First-principles data

With r²SCAN, we obtain for Pd3Si2 in R-3m, no. 166 a unit cell dimension a of 2.889 Å, a c lattice constant of 29.70 Å, a density ρ of 8.715 g/cm³, a mean nearest-neighbour (NN) spacing of 2.472 Å, a shortest Pd–neighbor distance in the first coordination shell of 2.444 Å and a longest Pd bond length in the first coordination shell of 2.889 Å.
With vdW-DF2, we obtain for perovskite GdO3Sc a unit cell dimension a of 5.866 Å, a length of lattice vector b of 8.127 Å and a c lattice constant of 5.595 Å. In the lab, it shows a = 5.481, c = 7.929 Å (orthorhombic perovskite, Pbnm setting, on the paper's own axes).
With r2SCAN+rVV10, we obtain for Bi4SSeTe4 in R3m a unit cell dimension a of 4.289 Å, a c lattice constant of 60.97 Å, a density ρ of 7.473 g/cm³, a mean nearest-neighbour (NN) spacing of 3.026 Å, a shortest S–neighbor distance in the first coordination shell of 3.013 Å and a longest S bond length in the first coordination shell of 3.023 Å.
Calculations on Au4Cu3NiSn4 in Pmmm, no. 47 with r²SCAN yield a unit cell dimension a of 4.031 Å, a length of lattice vector b of 4.153 Å and a c lattice constant of 12.79 Å.
With BLYP, we obtain for orthoferrite SmFeO3 in Pnma a unit cell dimension a of 5.773 Å, a length of lattice vector b of 7.806 Å and a c lattice constant of 5.452 Å. Measurements on it find a = 5.599 Å (301 K, synchrotron powder XRD, on the paper's own axes).
Calculations on AlAu2Hf in Fm-3m, no. 225 with revPBE+D3 yield a unit cell dimension a of 6.519 Å. As measured, AlAu2Hf (Fm-3m) has a = 6.55 Å (Cu2AlMn type, from two-phase alloy of this nominal composition, X-ray powder diffraction).
With r²SCAN, we obtain for Cd4Se3Te in Cm a unit cell dimension a of 16.32 Å, a length of lattice vector b of 4.421 Å, a c lattice constant of 7.635 Å, a density ρ of 5.552 g/cm³, a mean nearest-neighbour (NN) spacing of 2.683 Å and a cell angle beta (conventional cell) of 117.9 deg.
With r²SCAN, we obtain for hcp Re a unit cell dimension a of 2.757 Å and a c lattice constant of 4.461 Å. As measured, it has a = 2.76, c = 4.46 Å (hcp, 298 K).
With r²SCAN, we obtain for ordered Mg0.5Zn0.5Se in P-4m2, no. 115 (under 1 GPa) a unit cell dimension a of 4.071 Å, a c lattice constant of 5.797 Å, a density ρ of 4.279 g/cm³, a mean nearest-neighbour (NN) spacing of 2.479 Å, a shortest Zn–neighbor distance in the first coordination shell of 2.459 Å and a longest Zn bond length in the first coordination shell of 2.459 Å.
Calculations on Ba2CaNbS6 in C2/m (at 4 GPa) with r²SCAN yield a unit cell dimension a of 12.18 Å, a length of lattice vector b of 6.558 Å, a c lattice constant of 7.469 Å, a density ρ of 4.119 g/cm³, a mean nearest-neighbour (NN) spacing of 2.570 Å and a shortest S–neighbor distance in the first coordination shell of 2.408 Å.
Calculations on MgNiRh2 in I-4m2, no. 119 with r²SCAN yield a unit cell dimension a of 3.745 Å and a c lattice constant of 7.637 Å.
Calculations on C2Ca in I4/mmm, no. 139 with MS2 yield a unit cell dimension a of 3.864 Å and a c lattice constant of 6.383 Å. Experimentally, C2Ca (I4/mmm) has a = 3.89, c = 6.38 Å (I, tetragonal).
Calculations on Al2Co3La in P6/mmm, no. 191 with GGA-PBEsol yield a unit cell dimension a of 5.281 Å, a c lattice constant of 3.723 Å, a density ρ of 6.827 g/cm³, a mean nearest-neighbour (NN) spacing of 2.513 Å and an avg. distance from Co to its 8 NNs of 2.523 Å.
With GGA-PBEsol, we obtain for Pb4S7Sn3 in Cm, no. 8 a unit cell dimension a of 7.141 Å, a length of lattice vector b of 4.126 Å and a c lattice constant of 23.70 Å.
With r²SCAN, we obtain for Cu6NiPt3Sc6 in P-6, no. 174 a unit cell dimension a of 6.601 Å, a c lattice constant of 7.108 Å, a density ρ of 8.018 g/cm³, a mean nearest-neighbour (NN) spacing of 2.613 Å, a shortest Cu–neighbor distance in the first coordination shell of 2.504 Å and a longest Cu bond length in the first coordination shell of 3.163 Å.
Calculations on Ge3Si4Sn5 in P1, no. 1 with r²SCAN yield a unit cell dimension a of 4.210 Å, a length of lattice vector b of 7.322 Å and a c lattice constant of 11.18 Å.